When AlRhSe3 [Pnma] is calculated with r²SCAN shifted to the HSE06 gap, the index of refraction for a-polarized light (589 nm) is 3.31, the refractive index along the b axis at 589 nm is 3.54 and the nc(589 nm) is 3.28.
When the cesium dysprosium erbium selenide Cs₃DyEr₂Se₆ [C2/m] is calculated with r²SCAN+rVV10 shifted to the HSE06 gap, the RI (λ = 589 nm, ⊥ ab plane) is 2.36, the refractive index along the b axis at 589 nm is 2.45 and the index of refraction for a-polarized light (589 nm) is 2.45.
We ran r²SCAN shifted to the HSE06 gap on SrRuF6 [R-3m] and found that its n(E ⊥ c) at 589 nm is 1.67 and its nc(589 nm) is 1.72.
We ran r²SCAN+rVV10 shifted to the HSE06 gap on 3R-MoSe₂ and found that its n(E ⊥ c) at 589 nm is 4.74 and its nc(589 nm) is 3.44. Experiment gives MoSe2 (P63/mmc) a refractive index of 4.22. Experiment gives MoSe2 (layered, uniaxial, P63/mmc) a refractive index of 4.21 (at 1550 nm, in the basal plane, spectroscopic ellipsometry).
We ran r²SCAN shifted to the HSE06 gap on RbYb(SO₄)₂ [P2/c] and found that its 589 nm refractive index for polarization 22° off the c-axis is 1.56, its refractive index along the b axis at 589 nm is 1.60 and its refractive index for 589 nm light polarised at an angle of 16° to the a-axis is 1.62.
When Ba₃Pa₂As₂O₅ [I4/mmm] is calculated with r²SCAN shifted to the HSE06 gap, the n(E ⊥ c) at 589 nm is 2.79 and the nc(589 nm) is 3.16.
We ran r²SCAN shifted to the HSE06 gap on Zn2Te2O7 [P1] and found that its principal refractive index at 589 nm (36° from b) is 2.00, its refractive index for 589 nm light polarised at an angle of 33° to the a-axis is 2.10 and its 589 nm refractive index for polarization 7° off the c-axis is 2.15.
We ran r²SCAN shifted to the HSE06 gap on SrAgTeF [P4/nmm] and found that its n(E ⊥ c) at 589 nm is 2.71 and its nc(589 nm) is 2.62.